Calculated properties

Formula & Symmetry & Case & observed & Functional & Remark & Theoretical bandgap [eV] \\
\hline
PtAl2 & I4/mmm & - & PtAl2 (Fm-3m): band gap 0 eV (a metal, no gap) & DFT-LDA & - & 0.00 \\
PtIF & Pc & - & - & r²SCAN+rVV10 & - & 0.76 \\
SrSeF6 & Fm-3m & - & - & GW (G0W0@r²SCAN) & - & 8.13 \\
BaCaZr2O6 & P4/mmm & on the lattice of BaSrZr2O6 & - & B3LYP & - & 5.05 \\
Cu2MgGe & Fm-3m & using the LiCu2Ge cell parameters & - & DFT (r2SCAN) & - & 0.00 \\
indium arsenate & P2/c & - & - & hybrid DFT (HSE06) & - & 3.18 \\
Mn3ZnCu2O8 & R-3m & - & - & r²SCAN+rVV10 & - & 0.31 \\
ThPI & R-3m & - & - & hybrid DFT (HSE06) & - & 1.79 \\
rutile TiO2 & P42/mnm & -1% uniaxial strain along [100] & unstrained TiO2 (rutile, P42/mnm): band gap 3.0 eV (direct) & DFT (r2SCAN) & - & 2.39 \\
SnTiSe & P3m1 & - & - & DFT-LDA & - & 0.00 \\
HfCrKS4 & P2/m & - & - & hybrid DFT (HSE06) & - & 2.20 \\
low quartz (silica) & - & - & band gap 8.9 eV (α-quartz) & HSE06@PBE & - & 7.67 \\
Be3Ir & Pm-3n & - & - & DFT (r2SCAN) & - & 0.00 \\
antifluorite Li2S & Fm-3m & +1.2% biaxial strain in the (111) plane & - & AM05 & - & 3.31 \\
Au2SO4 & C222 & - & - & DD-r²SCANH with spin-orbit coupling & - & 2.52 \\
lanthanum sulfide chloride & P4/nmm & - & - & DFT (PBEsol) & - & 2.62 \\
scheelite-type calcium molybdate & I41/a & - & band gap 3.87 eV (powder, optical band gap) & DD-r²SCANH with spin-orbit coupling & - & 6.08 \\
altaite (lead telluride) & - & - & band gap 0.32 eV (rock salt, 300 K, earlier experiment) & DFT (PBEsol) & - & 0.65 \\
KNa2Sb & Fm-3m & - & band gap 1.0 eV (cubic, AlCu2Mn type, p-type) & hybrid DFT (HSE06) & - & 1.50 \\
zincblende boron phosphide & F-43m & (001)-plane biaxial strain: -2.4% & unstrained BP (F-43m): band gap 2.0 eV (298 K) & WC & - & 0.91 \\
LiSbBr6 & R-3 & - & - & HSEsol & - & 1.96 \\
Ga2TiO5 & Cmcm & - & - & DFT (PBE) & - & 2.84 \\
Zn5MgO6 & Cm & - & - & DD-r²SCANH with spin-orbit coupling & - & 3.79 \\
Sc2Mg7Ti2Ni3 & P4/mmm & - & - & DFT (PBE) & - & 0.00 \\
SrP & P-62m & - & - & G0W0 with spin-orbit coupling & - & 1.53 \\
In2Li2GeSe6 & Cc & - & optical gap 2.3 eV (at an unstated temperature) & DD-RSH-CAM with spin-orbit coupling & - & 2.60 \\
(100) BeLiAs surface & P4/nmm & 11.2 Å slab & - & DFT (PBEsol) & - & 1.16 \\
YLiOTe & P3m1 & - & - & DFT (PBEsol) & doubtful: the gap is so narrow that the bands may be crossed or inverted & 0.13 \\
Mn2MgCs2Te4 & P42/nnm & - & - & r²SCAN+rVV10 & - & 2.00 \\
Al3YN4 & Pmmm & - & - & DFT (r2SCAN) & - & 2.12 \\
TaVB2 & P-6m2 & using the VTaC2 cell parameters & - & DFT (PBEsol) & - & 0.00 \\
KTaO4H2 & Ama2 & - & - & DFT (r2SCAN) & - & 3.49 \\